We ran r²SCAN on InNb$_{14}$W (space group P4/mmm) and found that its volume is 18.1 A^3/atom.
When Cu$_{2}$SbSn (space group R$\bar{3}$m) is calculated with BEEF-vdW, the volume is 20.7 A^3/atom.
We ran r2SCAN+D3(BJ)-ATM+SOC on Cu2ZnGeTe4 (space group I-4) (-0.5% biaxial strain in the (001) plane) and found that its volume is 26.7 A^3/atom.
We ran r²SCAN on MnP-type PdSn and found that its volume is 19.5 A^3/atom. Experimentally, it has a volume of 18.74 Å³/atom (diffraction).
When Al$_{2}$Fe$_{3}$Ti (space group P4/mmm) is calculated with GGA-PBEsol, the volume is 11.8 A^3/atom.
When Co3AuGa2 (space group Pmma) is calculated with r²SCAN, the volume is 13.2 A^3/atom.
When Ni$_{3}$RuTaTi (space group R3m) is calculated with GGA-PBEsol, the volume is 13.0 A^3/atom.
When C$_{6}$CrO$_{6}$ (space group Pnma) is calculated with GGA-PBEsol, the volume is 18.3 A^3/atom. When it is measured, the volume is 14.88 Å³/atom (11 K, diffraction).
We ran r2SCAN+rVV10 on Br$_{2}$Cs$_{2}$HfI$_{4}$ (space group C2/m) and found that its volume is 40.2 A^3/atom.
We ran r²SCAN on Gd2Hf2O7 (space group Fd-3m) and found that its volume is 13.3 A^3/atom.
When AlAsSeZn (space group R3m) is calculated with r²SCAN, the volume is 22.8 A^3/atom.
We ran r²SCAN on La$_{2}$MgO$_{6}$Ti (space group C2/m) and found that its volume is 12.2 A^3/atom. Measurements on La2MgO6Ti (P21/c) find a volume of 12.10 Å³/atom (diffraction).